Calculated properties

BiAuSeS [R3m] was studied in r²SCAN+rVV10 and r²SCAN, where its wavenumber ν̃ of the most intense IR line equals 192 cm-1, its integrated IR intensity (strongest peak) equals 479 km/mol, its summed IR intensity ΣI_IR equals 1100 km/mol and its highest polar LO phonon frequency equals 383 cm-1.

Within r²SCAN+rVV10, Rb2CaMgSb2 [P-4m2] is found to have an energy separation ΔE to the next valence band of 0.00 eV.

Within r²SCAN, LaNbRuGe2 [I-4m2] is found to have a main component V_zz of the EFG tensor at Ge of -8.82 ×10²¹ V/m², a germanium electric field gradient (EFG) asymmetry parameter of 0.99, a magnitude of e²qQ/h at the Ge site of 41.8 MHz and a highest nuclear quadrupole resonance frequency of germanium of 6.38 MHz.

Within r²SCAN, Na2BiUO6 [P21/c] is found to have a DOS(E_F) (with SOC) of 0.41 per eV per atom.

Within r²SCAN+U, PrRuO4 [P21/c] (remark: 4f moments left out) is found to have a largest atom-resolved magnetic moment of 1.50 μ_B, a spontaneous magnetization of 0.00 T and an energy change from FM to the most stable non-FM ordering of -60 meV per magnetic atom.

2H-tin(IV) sulfide (+0.75% shear strain between [0001] and [11-20]) was studied in PET-OMAD-S+D3(BJ) (machine-learned potential) (remark: doubtful: it relaxed to a cell whose proportions differ from the given one's by over 8%; without LO-TO splitting), where its highest Γ-point phonon frequency equals 334 cm-1. In experiments on unstrained SnS2 (P-3m1), the highest zone-centre phonon is 339 cm⁻¹ (single crystal, room-temperature far-infrared reflectivity).

BaSi6 [Cmcm] was studied in r²SCAN, where its spectral position of the reflectivity minimum equals 630 nm and its minimum reflectance of the dip equals 40 %.

YCuGa [P63/mmc] was studied in r²SCAN, where its CIELAB lightness equals 78, its CIE 1976 a* coordinate equals -1, its b* value equals 29 and its CIELAB chroma C* equals 29.

Within r²SCAN+rVV10 with HSE06 band edges, O on F's site in PtOF2 [Pca21] (site 4a at 0.16 0.73 0.17, in equilibrium with the phases into which the crystal would decompose) (remark: further charges may be stable) is found to have an E_form (E_F at midgap) of 0.71 eV.

SnI2O6F2 [P21] was studied in r²SCAN+rVV10 shifted to the HSE06 gap, where its long-wavelength index of refraction equals 1.92, its optical dielectric constant equals 3.67, its index of refraction n for 589 nm light equals 1.96, its long-wavelength Δn equals 0.185, its birefringence value (Δn) at λ = 589 nm equals 0.209 and its ν_d equals 31.

Within GGA-PBEsol, FeMn3Al4 [P4/mmm] (remark: doubtful: it relaxed to a cell whose proportions differ from the given one's by over 8%) is found to have an elastic stiffness c13 of 136.2 GPa, an elastic stiffness c33 of 153.8 GPa, an elastic stiffness c44 of 138.5 GPa, a largest atomic spin magnetic moment of 2.036 μ_B, a ν (Hill average) of 0.278 and a polycrystalline longitudinal sound velocity of 6.866 km s⁻¹.

NbCo4Ga [F-43m] was studied in r²SCAN, where its Curie temperature (Tc) equals 953 K, its MFA critical temperature T_c equals 1670 K, its Curie–Weiss temperature equals 1670 K and its spin-wave bandwidth equals 820 meV.

beta-lead difluoride was studied in r²SCAN+rVV10, where its net magnetic moment μ equals 0.00 μ_B/atom.

Within r²SCAN+U+rVV10, C5H11MnNO6 [Cc] is found to have an antiferromagnetic ordering temperature of 9.3 K, a MFA critical temperature T_c of 13 K, a Curie–Weiss temperature of -13 K, a spin-wave bandwidth of 1.4 meV and a spin-wave velocity along the fastest direction of 0.77 km s⁻¹. As measured, it has a Néel temperature of 8.5 K (roughly, by magnetometry).

ZnNiScO4 [C2/c] (at 600 K) was studied in r²SCAN+U, where its wavenumber below which modes carry 50% of the heat in a polycrystal with 100 nm grains equals 88 cm-1 and its wavenumber below which modes carry 90% of the heat in a polycrystal with 100 nm grains equals 243 cm-1.

SrAl2Te4 [P4/nbm] was studied in PET-OMAD-S (machine-learned potential), where its compression modulus equals 26 GPa.

Within r²SCAN+rVV10, In2TeSe2 [C2/m] is found to have a main component V_zz of the EFG tensor at Te of 16.4 ×10²¹ V/m² and a tellurium electric field gradient (EFG) asymmetry parameter of 0.27.

Within HSE, MgNi4O8 [R-3m] is found to have a theoretical minimum direct energy gap of 1.94 eV.

V2Ag3Au5 [Amm2] was studied in GGA-PBEsol (remark: doubtful: the cell and its end members may not have kept one structure), where its alloy formation enthalpy from the I4/mmm parent compounds VAu4 and VAg4 equals -14.32 meV per atom.

Within r²SCAN+U, nickel cobalt oxide [Imma] is found to have a ρ_calc of 5.91 g/cm3. Measurements on NiCo2O4 (spinel, Fd-3m) find a density of 6.015 g/cm³ (X-ray density).

Cs3Sb2Br3Cl6 [P-3m1] was studied in r²SCAN+rVV10, where its m_h (∥ ab) equals 1.3 m_e and its m_h* along c equals 0.52 m_e.

Within HSE, L12 PtNi3 (remark: doubtful: it includes the strain energy of another functional's geometry) is found to have an E_f of -0.19 eV atom⁻¹.

the cubic MgCu2(111)/tetragonal BaSe3(100) interface was studied in r²SCAN+rVV10 (remark: this method failed a lab check: work of separation), where its work of interfacial separation equals 2.24 J/m2.

Zn2S3 [P21] was studied in r²SCAN+rVV10, where its E_f equals -0.75 eV atom⁻¹.